By experiment, one obtains for Be2SiO4 (R-3, hexagonal axes, 126 atoms per cell, diffraction) a unit-cell volume of 1116 Å³.